DFT results

* trigonal ordered Ga0.5Al0.5P (P3m1), biaxial ε∥ = +1%, (0001) plane: PBEsol shear modulus (Hill average) 47.35 GPa, Young's modulus (Hill average) 118.7 GPa, elastic constant C11 148.2 GPa, elastic constant C12 51.17 GPa, elastic constant C13 37.28 GPa
* hexagonal NbC (P-6m2): PBEsol lowest optical phonon at the zone centre (negative if imaginary) 500.7 cm⁻¹
* K2TlBiCl6 (P21): HSE06 calculated least direct gap 4.88 eV
* Ca2MoWO8 (I-4): PET-OMAD-S (machine-learned potential) volume 13 Å³ per atom
* monoclinic MgZnHf2N4 (Pm): r²SCAN density 8.53 g/cm³, energy above competing phases 52 meV/atom, cohesive energy 5.76 eV/atom
* orthorhombic PtF2 (Immm): r²SCAN+rVV10 (remark: the magnetic order is undecided) largest atomic moment 0.29 μB, magnetisation 0.00 T, size of the spin polarisation at Fermi level 0.0 %, lead of parallel spins over the best other order -4 meV per magnetic atom
* NaCl-type CsI: HSE06 calculated smallest direct gap 4.977 eV [measured: CsI (Pm-3m): band gap 6.2 eV]
* cubic ZnIn2 (Fm-3m): PET-OMat-S (machine-learned potential) longitudinal speed of sound in a polycrystal 2.601 km/s, transverse speed of sound in a polycrystal 0.961 km/s, elastic Debye temperature 111.5 K
* orthorhombic CsOH (Pnma): HSE06 calculated band gap 5.4 eV
* rhombohedral Ba2LaTaO6 (R-3): SCAN calculated band gap 4.2 eV
* cubic perovskite CaTiO3: vdW-DF hole mass (harmonic mean over directions) 1.216 m_e
* AuCu3-type YPt3: r²SCAN density of states within about 0.2 eV of the Fermi level 0.669 states/eV per atom, mean Fermi velocity 4.237 10⁵ m/s, Drude plasma energy (mean over directions) 5.036 eV, resistivity times mean free path, ρλ (mean over directions) 10.96 10⁻¹⁶ Ω m²
* zinc-blende SiC(111) (C face, θ_H = ⅔ ML, θ_N = ⅓ ML) under an applied strain of −0.5%: PBEsol grafting energy -0.451 eV per site
* orthorhombic Cu7Ga11S20 (P222): a calculation of effective masses (r²SCAN on HSE06+D3's structure, without spin-orbit coupling) hole mass in the lightest direction 0.86 mₑ, holes' distance to the next band at their edge 0.01 eV, electrons' least distance to the next band, among the states near their edge 0.41 eV, holes' least distance to the next band, among the states near their edge 0.00 eV, distance from the electrons' edge to the other spin's 0.00 eV, distance from the holes' edge to the other spin's 0.00 eV
* orthorhombic KCu2O3 (Cmmm): r²SCAN density 4.07 g/cm³, cohesive energy 3.79 eV/atom
* trigonal TaW2 (P-3m1): r²SCAN resistivity from phonons at 300 K (in the basal plane) 4.324 μΩ cm, resistivity from phonons at 300 K (along c) 4.362 μΩ cm, electron-phonon coupling constant λ 0.191, electrons' mean free path at 300 K 22.32 nm
* hexagonal MoCo3B2 (P6/mmm): r²SCAN energy of formation -0.1 eV per atom
* Cs2PbI2Br2 (I4/mmm): r²SCAN+rVV10 mean electron mass 0.33 electron masses
* orthorhombic SbAsS3 (Pna2_1): r²SCAN+D4 volume 27 Å³ per atom
* InP, [111] axis strained by +2.4%, remaining dimensions unchanged: GW (G0W0@PBE) calculated smallest direct gap 0.944 eV [measured: unstrained InP (sphalerite, F-43m): band gap 1.35 eV (at Γ)]
* ScRh4Ir (C2/m): r²SCAN share of sunlight that a flat surface absorbs 26 %, plasmonic quality −ε1/ε2 at 633 nm 0.58, reflectance at 633 nm 73 %, transmittance of daylight through a film 10 nm thick 13 %, contrast of the reflectance between polarisations at 633 nm 7 points, mean ε2 of the transitions between bands from 800 to 2500 nm 95.3
* orthorhombic NbO2I (Ama2): a switching path (energies and Berry phases in r²SCAN+rVV10) ideal switching field 3.0 MV/cm
* orthorhombic V2O5 (Cmcm): r²SCAN+rVV10 energy of formation -2.4 eV per atom [measured: V2O5 (Pmmn): formation enthalpy -373 kcal/mol (298 K)]
* orthorhombic ordered GeS0.25Se0.75 (Pmc2_1), [100] axis strained by -3%, remaining dimensions unchanged: LDA hole mass (harmonic mean over directions) 0.294 m_e
* cubic Y3ZrIn4 (Im-3m): PBE energy of formation -0.4 eV per atom
* NaCl: PBEsol lattice constant a 5.595 Å, density 2.217 g/cm³, mean distance to the nearest neighbour 2.797 Å, shortest distance from Cl to its first shell of neighbours 2.797 Å, longest distance from Cl to its first shell of neighbours 2.797 Å [measured: a = 5.64 Å (298 K), density 2.164 g/cm³ (rocksalt, single crystal)]
* trigonal RbKPtC2 (P-3m1): r²SCAN net moment 0.0 μB per atom
* orthorhombic ordered Pd2Ge0.75Si0.25 (Pmm2): MACE-MPA-0 (machine-learned potential) lowest optical phonon at the zone centre (negative if imaginary) -79.65 cm⁻¹
* rhombohedral GaBAs2 (R3m): PBEsol lowest optical phonon at the zone centre (negative if imaginary) 78.84 cm⁻¹, lattice thermal conductivity along the c axis at 300 K 37.38 W/(m K)
* V3Mo3P2 (I222): r²SCAN net moment 0.0 μB per atom
* tetragonal Ge2SiC (P-4m2), -3% [001] uniaxial strain: PBE+D3 volume 17 Å³ per atom
* tetragonal TlGe2I5 (I4/mcm): r²SCAN+rVV10 mean electron mass 0.27 electron masses